DFT results

Crystal & Symmetry & Case & Method & Remark & Calculated bandgap energy [eV] & observed \\
\hline
SnPdSe2 & Pmn2_1, no. 31 & - & HSE & - & 0.00 & - \\
Mg6Se5S & P-62m, no. 189 & - & HSE & - & 3.49 & - \\
MnGeF4 & R-3m, no. 166 & - & HSE & - & 5.15 & - \\
Hg2Mg2S3Te & Cm & - & r²SCAN & - & 0.60 & - \\
CuTa & P-6m2, no. 187 & - & HSE12s+SOC & - & 0.00 & - \\
AlNi4Ho & Cmmm, no. 65 & - & r²SCAN & 4f levels left out & 0.00 & - \\
Rb2CeO3 & C2/m & - & HSE & - & 4.02 & - \\
InRhNb & P6_3/mmc, no. 194 & - & r²SCAN & - & 0.00 & - \\
Cm2Cl5 & C2/c & - & HSE & - & 0.50 & - \\
Ru4MgSi3 & P4/mmm, no. 123 & - & r²SCAN & - & 0.00 & - \\
SnP2 & P-42_1m, no. 113 & - & HSE & - & 1.46 & - \\
tetragonal ZrO2 & - & - & DD-r2SCANH with spin-orbit coupling & - & 6.39 & band gap = 5.8 eV (tetragonal) \\
VTi4TaC3 & P3m1, no. 156 & - & HSE & - & 0.00 & - \\
VCs2OF5 & I4mm, no. 107 & - & HSE & - & 4.93 & - \\
CoMg15 & P-6m2, no. 187 & - & r²SCAN & - & 0.00 & - \\
WSrO4 & R-3m, no. 166 & - & HSE & - & 2.82 & - \\
SnAgEr & P6_3mc, no. 186 & - & HSE & 4f levels left out & 0.00 & - \\
TiRu3C & Pm-3m & - & HSE & - & 0.00 & - \\
TaLiS3 & Pnma, no. 62 & under biaxial strain of +3% in the (010) plane, other dimensions fixed & GW (G0W0 from r2SCAN) & - & 2.00 & - \\
ScCuCaTe2Se & Cmcm, no. 63 & - & HSE & - & 1.04 & - \\
BiLiOS & Pca2_1, no. 29 & - & HSE & - & 1.39 & - \\
Au3Hf2 & P4/nmm, no. 129 & (100) facet, film 8.8 angstroms in thickness & GGA-PBEsol & - & 0.00 & - \\
BiAsO4 & Cmcm, no. 63 & - & HSE & - & 4.77 & - \\
BaS3 & P-42_1m, no. 113 & - & HSE & - & 2.47 & BaS3 (P-421m): band gap = 2.6 eV (film, 295 K, optical transmission) \\